Calculated properties

Task: estimate the PBEsol result for ilmenite-type manganese metastannate (R-3, rhombohedral) (remark: not the ground state).
Answer: lowest optical phonon at the zone centre (negative if imaginary) 124.3 cm⁻¹

Task: estimate the r2SCAN+rVV10 result for Fr2Zn2S3 (C2/m, monoclinic).
Answer: mean electron effective mass 0.24 electron masses

Q: What does r2SCAN+U give for Ni2MnFe3(PO4)6 (R3, rhombohedral)?
A: The plasma frequency is 0.70 eV, the rms Fermi velocity is 0.94 ×10⁵ m/s, the resistivity times mean free path is 99.6 ×10⁻¹⁶ Ω m², the lowest plasma frequency is 0.49 eV, the highest plasma frequency is 0.78 eV and the resistivity times mean free path along best axis is 81.3 ×10⁻¹⁶ Ω m².

Task: estimate the r2SCAN result for Mg2Ga2O3 (Pm).
Answer: formation energy -2.15 eV per atom

Task: estimate the HSE06 + SOC result for CdGa2SnAs4 (I-42m).
Answer: undoped Seebeck coefficient (300 K) -759 μV/K, undoped Seebeck coefficient (600 K) -384 μV/K and undoped Seebeck coefficient (900 K) -247 μV/K

Q: What does r2SCAN give for Sc2MgZn16 (R3m)?
A: The elastic constant (C11) is 172 GPa, the elastic constant (C12) is 54.4 GPa, the elastic constant (C13) is 53.3 GPa, the elastic constant (C33) is 175 GPa, the elastic constant (C44) is 51.6 GPa and the elastic constant (C14) is -5.1 GPa.

Q: What does PBEsol give for LiAgGa2S4 (I-42m, tetragonal)?
A: The shear modulus (Hill average) is 22.91 GPa, the Young's modulus (Hill average) is 60.90 GPa, the elastic constant C11 is 78.50 GPa, the elastic constant C12 is 56.83 GPa and the elastic constant C13 is 45.77 GPa.

Q: What does r2SCAN give for La3Pt5Zn6 (Pmmn)?
A: The states at the Fermi level per eV per atom of its element (La 5d) is 0.94, the states at the Fermi level per eV per atom of its element (La 4f) is 0.11, the states at the Fermi level per eV per atom of its element (Pt 5d) is 0.20 and the states at the Fermi level per eV per atom of its element (Zn 3d) is 0.009.

Q: What does PBEsol give for UNbC2 (R-3m, rhombohedral) (compare: elements)?
A: The band gap in PBEsol is 0.00 eV.

Task: estimate the r2SCAN result for Cs2PtF6 (cesium hexafluoroplatinate(IV)) (P-3m1, trigonal).
Answer: nearest neighbours (Pt–F) 1.95 Å and nearest neighbours (Cs–F) 3.15 Å

Task: estimate the r2SCAN+rVV10 result for Sc6Sb5Te (C2/m, monoclinic).
Answer: elastic constant (C44) 58.8 GPa, elastic constant (C55) 58.8 GPa, elastic constant (C66) 44.9 GPa, elastic constant (C15) -19.7 GPa, elastic constant (C25) 19.5 GPa and elastic constant (C35) -0.3 GPa

Task: estimate the r2SCAN shifted to the HSE06 gap result for BaZr2F10 (C2/c, monoclinic).
Answer: onset of direct absorption at 1 per μm 8.55 eV, theoretical onset above band gap 0.25 eV, onset of direct absorption at 10 per μm 9.03 eV, direct absorption at 589 nm 0.00 per μm and efficiency of an ideal solar cell 0.5 μm thick by direct absorption 0.0 %

Task: estimate the r2SCAN result for Na2Li5Sn4 (R-3m, rhombohedral).
Answer: permittivity at 633 nm (ε1) 4.9 and permittivity at 633 nm (ε2) 12

Q: What does r2SCAN-L give for NbBr5 (niobium pentabromide) (P-1, triclinic)?
A: The volume is 33.0 Å³ per atom.
As measured, it has a volume of 30.28 Å³/atom (215 K, diffraction).

Q: What does r2SCAN+rVV10 give for C4H7NO2S (P212121, orthorhombic)?
A: The gap slope with pressure is 28.3 meV/GPa, the theoretical gap slope with log volume is -0.54 eV, the theoretical least direct gap slope with log volume is 0.69 eV and the hydrostatic bulk modulus is 19.1 GPa.

Q: What does r2SCAN+rVV10 give for Sr2Au2BiP (P-6m2)?
A: The field gradient's asymmetry (Bi) is 0.00, the field gradient Vzz (P) is -9.95 ×10²¹ V/m² and the field gradient's asymmetry (P) is 0.00.